DFT results

r2SCANh predicts that Lu2Hf5O13 (space group P-1) has a calculated E_g (direct) of 5.72 eV, a calculated E_g (with SOC) of 5.61 eV, a ρ_calc of 10.33 g/cc and an E_compound − E_competing phases of 18 meV/atom.

r2SCAN+rVV10 predicts that V₂OCl₂ (space group P3̄m1, trigonal) has a ρ_calc of 3.98 g/cc and a cohesive energy of 4.95 eV per atom.

In the lab, Pb2ScNbO6 (alloy, Pm-3m) shows a band gap of 3.2 eV (optical absorption edge). HSE06 predicts that rhombohedral Pb₂ScNbO₆ (space group R3m, rhombohedral) has a calculated band gap of 4.05 eV.

r2SCAN gives LiCrO2 (space group Fd-3m) a calculated E_g (direct) of 2.96 eV.

PBEsol predicts that L12 PtCu₃ (+1.2% uniaxial strain along [001]) has an in-plane ρλ product of 8.423 10⁻¹⁶ Ω m², a ρλ along the c-axis of 8.847 10⁻¹⁶ Ω m², an E_strain of 0.522 meV/atom and a stress along the uniaxial loading direction (positive for tension) of 1.245 GPa.

Measurements on AgAlO2 (Pna21) find a band gap of 2.95 eV (powder). HSE06 predicts that AgAlO2 (space group P63/mmc) has a calculated band gap of 2.84 eV.

Experiment gives unstrained MoN (hexagonal) a density of 9.2 g/cm³ (298 K). PBEsol predicts that MoN (space group P6₃/mmc, hexagonal) (+1.6% biaxial strain in the (0001) plane) has an a of 2.877 Å, a lattice parameter c of 11.20 Å, a ρ_calc of 9.097 g/cc, a mean nearest-neighbour (NN) spacing of 2.159 Å, a shortest bond length from N to its first coordination sphere of 2.145 Å and a maximum first-shell bond length around nitrogen of 2.200 Å.

r2SCAN+rVV10 predicts that β-Zn₂V₂O₇ has a ρ_calc of 4.36 g/cc, an E_compound − E_competing phases of 14 meV/atom and a cohesive energy of 5.27 eV per atom.

HSEsol gives Ba₃Ge₇S₁₇ (space group P1, triclinic) a calculated E_g (direct) of 2.77 eV, a ρ_calc of 3.78 g/cc and an E_compound − E_competing phases of 49 meV/atom.

r2SCAN gives antifluorite K₂Te (+2% uniaxial strain along [001]) an E_strain of 1.022 meV/atom and a stress along the uniaxial loading direction (positive for tension) of 0.379 GPa.

PBE+D3(BJ) gives a nanosheet of SnPtS₄ (space group C2/m, monoclinic) (3 layers) a cleaving energy of 0.40 J m⁻².

WC predicts that AgTiS2 (space group P-3m1) has a formation enthalpy of -1.06 eV per atom.

r2SCAN+rVV10 gives Cs₂AgMnTe₄ (space group I4̄m2, tetragonal) a highest magnetic moment on any atom of 4.35 Bohr magnetons, a spontaneous magnetization of 0.00 T, an absolute DOS spin polarization at E_F of 0.0 % and a FM stabilisation energy against the most favourable competing order of -96 meV per magnetic atom.

r2SCAN+U predicts that cubic ZrMo₂O₈ (space group P2₁3, cubic) has a shear modulus of 30.6 GPa and a Young's modulus of 82 GPa.

PBEsol gives Hg₃STe₂ (space group I4̄m2, tetragonal) an elastic stiffness coefficient c44 of 17.96 GPa, a Poisson's ratio ν_H in the Hill approximation of 0.368, a longitudinal sound speed in the polycrystalline material of 2.868 km/s, a polycrystalline shear wave velocity of 1.309 km/s and an elastic Debye temperature θ_D of 139.2 K.

PBEsol predicts that ordered NaI₀.₂₅Br₀.₇₅ (space group Pm3̄m, cubic) has a ρ_calc of 3.398 g/cc, a mean nearest-neighbour (NN) spacing of 3.037 Å, an a of 6.074 Å, a mean interatomic distance between iodine and its 6 nearest neighbouring atoms of 3.037 Å and a mean interatomic distance between bromine and its 6 nearest neighbouring atoms of 3.037 Å.